Simulation summary

Compound  Symmetry  System  Theory  Remark  Result
monoclinic CoPdAs4  P2/m, No. 10  -  r²SCAN  -  ratio of absorption cross-section to particle volume for a small sphere suspended in water at wavelengths of 400 to 700 nm 9.0 μm²/μm³; ratio of absorption cross-section to particle volume for a small sphere suspended in water at wavelengths of 700 to 1350 nm 3.4 μm²/μm³
triclinic Li3SrAlO4  P-1, No. 2  -  an estimate of Ce³⁺'s light (PBEsol ΔSCF and a learned potential's force constants)  -  estimated Ce³⁺ Stokes shift 0.21 eV; estimated spectral width of each of the two luminescence bands of trivalent cerium at 300 K 182 meV
tetragonal TaO2  I4_1/a, No. 88  electron carriers  r²SCAN with spin–orbit coupling  The undoped crystal's own electrons and holes change the coefficient by 10 μV/K or more up to 10¹⁹ per cm³ at 600 K and up to 10²⁰ at 900 K, and the second set's often at heavier doping and lower temperature too. Those values hang on the gap, and on giving electrons and holes the same relaxation time. r2SCAN usually makes a gap too narrow. HSE06 gives these bands a gap of 1.32 eV  thermoelectric power (TEP) at 300 K with doping of 1e+18 per cubic centimetre -714 μV/K; thermoelectric power (TEP) at 300 K with doping of 1e+19 per cubic centimetre -515 μV/K; thermoelectric power (TEP) at 300 K with doping of 1e+20 per cubic centimetre -319 μV/K; thermoelectric power (TEP) at 300 K with doping of 1e+21 per cubic centimetre -137 μV/K
tetragonal KLiTe  P4/nmm, No. 129  -  HSE06  -  calculated bandgap 3.28 eV
tetragonal TaAu  P4/mmm, No. 123  -  MS2  -  density of states N(E) averaged over approximately EF ± 0.2 eV 0.669 states/eV per atom; average Fermi velocity 6.303 10⁵ m/s
monoclinic BaGaNbO5  C2/c, No. 15  free holes  HSE06 with spin–orbit coupling  -  thermoelectric power (TEP) at 900 K with doping of 1e+18 per cubic centimetre 829 μV/K; thermoelectric power (TEP) at 900 K with doping of 1e+19 per cubic centimetre 631 μV/K; thermoelectric power (TEP) at 900 K with doping of 1e+20 per cubic centimetre 433 μV/K; thermoelectric power (TEP) at 900 K with doping of 1e+21 per cubic centimetre 238 μV/K
SrGa2Se2S2  Cccm  -  r²SCAN+rVV10  -  phonon free energy at 50 K 33 meV/atom; phonon free energy at 100 K 28 meV/atom; phonon free energy at 200 K 9 meV/atom; phonon free energy at 298 K -21 meV/atom; phonon free energy at 600 K -156 meV/atom; phonon free energy at 1000 K -394 meV/atom
monoclinic MoNiPd4  P2/m, No. 10  -  r²SCAN  -  cell volume per atom 14.2 Å³ per atom
AgNbSiS4  Amm2  -  r²SCAN+rVV10  -  calculated density 4.27 g/cm3; signed distance to the hull of all other phases (positive above) 43 meV/atom; cohesive energy Ec 4.69 eV/atom; electronic DOS g(EF) 0.07 per eV per atom
tetragonal YPt2Ag  I4/mmm, No. 139  -  r²SCAN  -  ratio of absorption cross-section to particle volume for a small sphere suspended in water at wavelengths of 400 to 700 nm 14 μm²/μm³; ratio of absorption cross-section to particle volume for a small sphere suspended in water at wavelengths of 700 to 1350 nm 4.6 μm²/μm³
tetragonal CoPtNi2Si4  I4mm, No. 107  -  RPA@r²SCAN  doubtful: it includes the strain energy of another functional's geometry  formation energy -0.20 eV/atom
tetragonal Pd4Cu3Ga2  I4/mmm, No. 139  neutral gallium monovacancy  r²SCAN  -  vacancy-induced change in total magnetic moment 0.00 μB
tetragonal CuAl3P2Se2  P-4m2, No. 115  selenium monovacancy  r²SCAN with HSE06 band edges  -  number of unpaired electrons (q = +2) 0.00; number of unpaired electrons (q = 0) 0.00; number of unpaired electrons (q = -1) 1; number of unpaired electrons (q = -2) 0.00
orthorhombic Tl3VO4  Imm2, No. 44  +1.5% uniaxial strain along [100], other dimensions held  r²SCAN  without LO-TO splitting  highest Γ-point phonon frequency 830 1/cm
triclinic Ca2AlTiSi2O9F  P1, No. 1  -  r²SCAN  signs depend on the cell's orientation  piezoelectric coefficient e21 0.00 C/m²; piezoelectric coefficient e22 -0.06 C/m²; piezoelectric coefficient e23 -0.02 C/m²; piezoelectric coefficient e24 -0.07 C/m²; piezoelectric coefficient e25 -0.02 C/m²; piezoelectric coefficient e26 0.06 C/m²
calcite CaCO3  -  free holes  HSE06 with spin–orbit coupling  -  peak relaxation-time-normalized power factor at 300 K 24 ×10¹⁰ W/(m K² s); peak relaxation-time-normalized power factor at 600 K 34 ×10¹⁰ W/(m K² s); peak relaxation-time-normalized power factor at 900 K 34 ×10¹⁰ W/(m K² s)
tetragonal La2Ir3PdGa4  P-4m2, No. 115  -  r²SCAN  -  cell volume per atom 19.0 Å³ per atom
orthorhombic SrCuGa3  Cmcm, No. 63  -  r²SCAN  -  interband ε2 at 0.5 eV 56; interband ε2 at 0.75 eV 32; interband ε2 at 1 eV 29; interband ε2 at 1.25 eV 22; interband ε2 at 1.5 eV 22; interband ε2 at 2 eV 15
InAlP2  P-4m2  bands: r2scan, direction: fastest, kelvin: 300, field: 100, length: 50  Monte Carlo on r²SCAN's valleys  -  MC-simulated electron mobility μn along the applied field 340 cm2/V·s
tetragonal LaNi4As3  P4/mmm, No. 123  -  r²SCAN  -  plasma frequency 4.12 eV; RMS Fermi velocity 3.65 ×10⁵ m/s; ρ0λ product 11.2 ×10⁻¹⁶ Ω m²; lowest plasma frequency ωp 3.28 eV; maximum plasma frequency 4.49 eV; electrical resistivity times electron mean free path (ρ·λ) for transport along the best axis 9.36 ×10⁻¹⁶ Ω m²
monoclinic In2BiSbSe4Te2  Cm, No. 8  -  rVV10  -  formation energy -0.34 eV/atom
rhombohedral Nb2CS2  R-3m, No. 166  -  r²SCAN+rVV10  -  calculated single-layer band gap 0.00 eV
CuCo(SO4)2  P21/c  -  r²SCAN+U  -  modulus of rigidity 38.6 GPa; modulus of elasticity 97.5 GPa; lateral contraction ratio ν 0.26; calculated density 3.79 g/cm3; bulk modulus of elasticity 58.1 GPa; universal elastic anisotropy index 1.1
rhombohedral K2NaVF6  R-3m, No. 166  -  r²SCAN+U  -  electric field gradient Vzz at F 5.10 ×10²¹ V/m²; (Vxx − Vyy)/Vzz at the F site 0.39
MgCd2Zn2Se5  I-4m2  -  PET-MAD-S 1.6 (machine-learned potential)  -  lowest q = 0 optical phonon frequency ν_opt (minus sign if imaginary) 35.71 1/cm
cubic CaPdF6  Fm-3m, No. 225  -  r²SCAN  -  formation energy -2.51 eV/atom
monoclinic CuSb  P2_1/m, No. 11  at 2 GPa  HSE06  -  density of states N(E) averaged over approximately EF ± 0.2 eV 0.320 states/eV per atom; average Fermi velocity 11.67 10⁵ m/s
cubic CrMn2Co  Fm-3m, No. 225  -  r²SCAN with spin–orbit coupling  -  local orbital moment on Cr for spin quantisation along the a axis -0.011 μB; local orbital moment on Mn for spin quantisation along the a axis 0.006 μB; local orbital moment on Co for spin quantisation along the a axis 0.045 μB
orthorhombic YMgAlSe4  Imma, No. 74  nitrogen-for-selenium substitution, site 8h at 0 0.01 0.75  r²SCAN+rVV10 with HSE06 band edges  further charges may be stable  trap level Et − Ev (0/-1) 0.40 eV; trap depth Ec − Et (0/-1) 0.99 eV
orthorhombic Y2ScRuGa3Ge2  Amm2, No. 38  -  r²SCAN  -  phonon energy ħω below which 50% of the resistivity ρ(77 K) arises 16 meV
amorphous silicon zinc titanium oxide (Zn/(Si+Zn+Ti) = 0.2, Ti/(Si+Zn+Ti) = 0.06)  -  -  r²SCAN+rVV10  a learned potential made the glass  mass density (ρ) 2.741 g/cm3; modulus of elasticity 64.955 GPa; mean cation coordination number 4.028; avg. bond length 1.708 angstrom; ΔEf -2.766 eV/atom
monoclinic CuAl3  P2/c, No. 13  -  HSE06  doubtful: it includes the strain energy of another functional's geometry  formation energy -0.03 eV/atom